Calculated properties

Ca2Sc2CBi2 in I4/mmm, #139 | HSE06 hybrid DFT | calculated bandgap: 0.00 eV
TaTlS3 in Pnma, #62 | r2SCAN meta-GGA | calculated bandgap: 0.72 eV; vs lab value: band gap 0.78 eV (chain structure of edge-sharing double octahedra, powder, optical measurement)